DFT results

| crystal | space group | system | measured | functional | result |
|---|---|---|---|---|---|
| hexagonal Hf2N2Se | P63/mmc, no. 194 | +1.5% equibiaxial strain in (0001) | - | DSH | calculated smallest direct gap 2.788 eV |
| CaMoO4 | P21/c | - | CaMoO4 (tetragonal scheelite, I41/a): band gap 3.79 eV (powder, UV-vis diffuse reflectance) | LDA | calculated smallest direct gap 4.337 eV |
| rhombohedral zinc carbodiimide | R-3m, no. 166 | - | - | M05-2X | calculated smallest direct gap 7.524 eV |
| trigonal Ba3P2O2Se6 | P-3m1, no. 164 | (0001)-plane biaxial strain: +1.5%, cell clamped out of plane | - | HSE06 | calculated smallest direct gap 2.027 eV |
| ZnO | F-43m | -2.4% uniaxial strain along [110] | unstrained ZnO (zinc blende, F-43m): band gap 3.27 eV | DD-RSH-CAM | calculated smallest direct gap 3.727 eV |
| tetragonal lanthanum orthoniobate | - | -0.8% equibiaxial strain in (001) | unstrained LaNbO4 (monoclinic fergusonite, C2/c): band gap 4.35 eV (powder, UV-vis diffuse reflectance) | HSE06 | calculated smallest direct gap 5.982 eV; energy relative to the unstrained cell 1.447 meV/atom; mean in-plane stress, positive in tension -2.077 GPa |
| orthorhombic SrLaAgSe3 | Cmcm, no. 63 | - | - | r²SCAN+D3(BJ)-ATM | calculated smallest direct gap 2.190 eV |
| rhombohedral silver fulminate (AgNCO) | - | - | - | CAM-B3LYP | calculated smallest direct gap 7.271 eV |